| Compound | Symmetry | Case | lab value | Method | Remark | Result |
|---|---|---|---|---|---|---|
| HZO | Pc | Hᵢ–W(Hf) pair, an ordered alloy | - | HSE06 | some electrons of W_Hf–H_i(-3) may be the host's own | defect magnetic moment μ in the q = -3 state 0 Bohr magnetons |
| CaKP₃O₉ | Pnma | - | - | r²SCAN | - | electric field gradient Vzz at K -0.89 ×10²¹ V/m²; potassium electric field gradient (EFG) asymmetry parameter 0.88; unsigned quadrupole coupling constant (QCC) of K 1.29 MHz; highest-frequency K NQR line 0.724 MHz; electric field gradient Vzz at Ca 1.09 ×10²¹ V/m²; calcium electric field gradient (EFG) asymmetry parameter 0.75 |
| PdCaAsO₆ | P312 | - | - | r²SCAN | - | electric field gradient Vzz at Ca -2.34 ×10²¹ V/m²; calcium electric field gradient (EFG) asymmetry parameter 0.00; unsigned quadrupole coupling constant (QCC) of Ca 2.30 MHz; highest-frequency Ca NQR line 0.494 MHz; electric field gradient Vzz at As 2.24 ×10²¹ V/m²; arsenic electric field gradient (EFG) asymmetry parameter 0.00 |
| (310) Mo₅W₄ surface | I4/mmm | terminated by W₂Mo over 3 Mo | - | r²SCAN | - | perpendicular relaxation of the outermost tungsten atoms away from the slab's central plane -0.22 Å; perpendicular relaxation of the outermost molybdenum atoms away from the slab's central plane -0.20 Å |
| Cs₆H₅Br | C2/m | - | - | r2SCAN+rVV10 | - | V/N 34.3 Å3/atom |
| Cd4ZnTe5 | R3m | - | Cd4ZnTe5 (alloy, F-43m): band gap = 1.57 eV (300 K, optical transmission cut-on) | HSE06 | - | theoretical VBM–CBM gap 1.56 eV |
| SiCl₃F | Pnma | - | - | r2SCAN+rVV10 | - | m*_DOS (electrons) 0.60 m_e; electron effective density of states (Nc) at room temperature 1.2e+19 cm^-3; CB1–CB2 separation 0.59 eV; hole effective mass 6.6 m_e; mdh* 9.9 m_e; hole effective density of states (Nv) at room temperature 7.8e+20 cm^-3 |
| ZnRu₄Ti₅ | P4/mmm | - | - | r²SCAN | - | electric field gradient Vzz at Zn 1.89 ×10²¹ V/m²; zinc electric field gradient (EFG) asymmetry parameter 0.00; unsigned quadrupole coupling constant (QCC) of Zn 5.58 MHz; highest-frequency Zn NQR line 1.67 MHz |
| TaSrSbO₆ | P3̄1c | conduction electrons | - | r2SCAN+SOC | - | thermopower at 900 K for a doping level of 1e+18 cm⁻³ -671 uV/K; thermopower at 900 K for a doping level of 1e+19 cm⁻³ -473 uV/K; thermopower at 900 K for a doping level of 1e+20 cm⁻³ -274 uV/K; thermopower at 900 K for a doping level of 1e+21 cm⁻³ -85 uV/K |
| Ta3SiN | Cmcm | - | - | r²SCAN | - | NN Ta–N separation 2.11 Å; NN Ta–Si separation 2.56 Å |
| SnP4 | P21/c | - | - | r²SCAN | - | N(EF) with SOC 0.18 per eV per atom |
| (112̄0) Ba₁₂Cl₅F₁₉ surface | P6̄2m | terminated by Cl₂F over 2 F, from the bulk band edges | - | r²SCAN | - | surface electron affinity χ 0.98 eV |
| tetragonal yttrium oxyfluoride | - | at 300 K | - | r²SCAN | - | lattice thermal conductivity 5.8 W m-1 K-1; phonon thermal conductivity of the isotopically pure crystal 5.8 W m-1 K-1; lattice thermal conductivity of a polycrystal with 100 nm grains 5.0 W m-1 K-1; thermal diffusivity α (lattice only) 2.3 mm²/s; CV 2.57 MJ/(m³ K); Cv-weighted anharmonic phonon linewidth as % of frequency 4.9 |
| Cs2TlMgCl5 | Immm | - | - | HSE06 | - | theoretical direct band gap 5.39 eV; theoretical energy gap including spin-orbit interaction 5.11 eV; theoretical lowest direct bandgap including spin-orbit interaction 5.14 eV |
| NbRuNiAl | I-4m2 | at 4 GPa | - | r²SCAN | without LO-TO splitting | ω_max(Γ) 350 cm⁻¹ |
| MoTeO₆ | R3̄ | Co(Mo) center, in equilibrium with the phases into which the crystal would decompose | - | r2SCAN with HSE06 band edges | further charges may be stable | formation energy (charge +2, Fermi level at VBM) 1.54 eV; formation energy (charge 0, Fermi level at VBM) 4.26 eV; formation energy (charge -1, Fermi level at VBM) 5.54 eV; formation energy (charge -2, Fermi level at VBM) 7.05 eV |
| Sr2CeNpAs4 | P2/m | 237Np Mössbauer spectrum | - | r2SCAN+rVV10 | - | Np IS vs. NpAl₂ 1 mm/s |
| Cd₂MgO₃ | Cmc2₁ | - | - | HSE06 | - | theoretical direct band gap 2.28 eV |
| NbTiBa₂O₆ | P4/mmm | - | - | HSE06 | - | electronic DOS in a window of about ±0.4 eV centered on the Fermi energy 0.179 states/eV per atom |
| LaAg4Al8 | I4/mmm | - | - | r²SCAN | - | (ρλ)_max (worst transport axis) 19.0 ×10⁻¹⁶ Ω m² |
| AlY₆S₃ | P2₁/m | - | - | r2SCAN+rVV10 | - | electric field gradient Vzz at Al 1.56 ×10²¹ V/m²; aluminum electric field gradient (EFG) asymmetry parameter 0.93; unsigned quadrupole coupling constant (QCC) of Al 5.53 MHz; highest-frequency Al NQR line 1.48 MHz |
| CdI2-type zirconium ditelluride | - | - | - | rVV10 | - | lowest Γ-point phonon frequency excluding acoustic modes (imaginary reported as negative) 96.57 cm⁻¹ |
| (112) RuThSi₃ surface | I4mm | - | - | r²SCAN | - | surface formation energy 1.54 J/m^2 |
| Ca3Cd3Ga8 | Immm | - | - | r²SCAN | - | heat of formation -0.41 eV per atom |
| Ti4Ta2Sn3C4 | P-6m2 | - | - | r²SCAN | - | V/N 14.5 Å3/atom |
| PaLiRb₂Te₄ | P2/m | - | - | r2SCAN+rVV10 | - | NN Pa–Te separation 2.93 Å; NN Li–Te separation 3.05 Å; NN Rb–Te separation 3.57 Å |
| Ni₆Sr₃Si₂P₄ | Immm | - | - | r²SCAN | - | DOS at the Fermi level 0.56 per eV per atom |
| Na2CuMnCl6 | P1 | - | - | HSE06 | - | magnitude of the largest Mn magnetic moment within atomic spheres 4.43 Bohr magnetons; magnitude of the largest Cu magnetic moment within atomic spheres 0.68 Bohr magnetons |
| C₁₂H₂₀CoN₂O₁₂ | C2/m | at 1.5 GPa | - | PBEsol+DMFT | - | maximum dynamically screened moment of a d shell in the paramagnetic state 2.866 Bohr magnetons; largest instantaneous d-electron local moment 2.889 Bohr magnetons |
| InAsS | P21/m | +0.8% uniaxial strain along [100] | - | LDA | - | V/N 20.8 Å3/atom |
| I4₁/amd Zr₉S₂(001)/R3̄c Al₂O₃(011̄2) | - | - | - | r2SCAN+rVV10 | this method failed a lab check: work of separation | work per unit area to separate the interface into two free surfaces 2.16 J/m^2 |
| Y2Co3NiGe4 | P-4m2 | - | - | r²SCAN | metallic, and in good metals electrons carry most of the heat | B/G 2.70; longitudinal speed of sound 5.23 km s⁻¹; transverse sound velocity 2.60 km s⁻¹; Debye velocity 2.92 km s⁻¹; Debye temperature TD 347 K; κ_min 0.93 W m-1 K-1 |